Atomic electron affinity
- chlorine: 349 kJ/mol
- helium: no stable anion
- strontium: 5.0 kJ/mol
- boron: 27 kJ/mol